Formula & Symmetry & System & measured & Method & Result \\
\hline
monoclinic K$_{2}$TaBr$_{2}$Cl$_{4}$ & C2/m & - & - & r2SCAN+rVV10 & modulus of the Ta atomic spin moment with SO coupling 0.53 μB \\
NASICON-type RbTi$_{2}$(PO$_{4}$)$_{3}$ & - & - & - & HSEsol & formation energy from the elements -2.78 eV per atom \\
CaGaO(BO3) & Ccc2 & at 300 K & - & r2SCAN meta-GGA & frequency ω at which the normalized cumulative κ$_{L}$ reaches 50% 51 cm-1; frequency ω at which the normalized cumulative κ$_{L}$ reaches 90% 151 cm-1 \\
trigonal InSiTe$_{3}$ & P-31m & -2.4% [1-100] uniaxial strain, lateral dimensions fixed & - & rVV10 & lowest Γ-point phonon frequency excluding acoustic modes (imaginary reported as negative) 26.40 cm-1 \\
SrLa14Y & P4/mmm & - & - & r2SCAN meta-GGA & cell volume per atom 39.0 A^3/atom \\
tetragonal SrPdPtSi$_{2}$ & I-4m2 & - & - & r2SCAN meta-GGA & formation energy from the elements -0.85 eV per atom \\
Ca12MgCu5 & Immm & - & - & r2SCAN meta-GGA & cell volume per atom 30.3 A^3/atom \\
trirutile Cr$_{2}$WO$_{6}$ & - & (001) face, on: cation & - & r2SCAN+U & E$_{ads}$(H$_{2}$O) on a metal or metalloid ion -1.45 eV; E$_{ads}$(NH$_{3}$) on a metal or metalloid ion -1.43 eV; ΔΔE_ads(H$_{2}$O − NH$_{3}$) at a metal/metalloid ion site -0.02 eV \\
HfPtCuZn & F-43m & - & - & GAM & lowest Γ-point phonon frequency excluding acoustic modes (imaginary reported as negative) 116.8 cm-1 \\
orthorhombic MgZn & Cmcm & - & - & r2SCAN meta-GGA & mean Bader effective charge Q$_{B}$ of Mg 1.49 e; mean Bader effective charge Q$_{B}$ of Zn -1.49 e \\
boron carbide (B$_{13}$C$_{2}$) & - & - & linear thermal expansion coefficient = 4.76 10⁻⁶/K (in the basal plane, 293 to 708 K, X-ray diffraction), linear thermal expansion coefficient = 4.4 10⁻⁶/K (along c, 293 to 708 K, X-ray diffraction) & r2SCAN meta-GGA & thermal expansion coefficient along the a axis at 300 K 1.2 ppm/°C; α$_{b}$ (300 K) 1.2 ppm/°C; α$_{c}$(300 K) 4.4 ppm/°C \\
trigonal Li$_{2}$Pb$_{2}$WO$_{6}$ & P-3 & - & - & HSE06 hybrid DFT & calculated bandgap 2.87 eV \\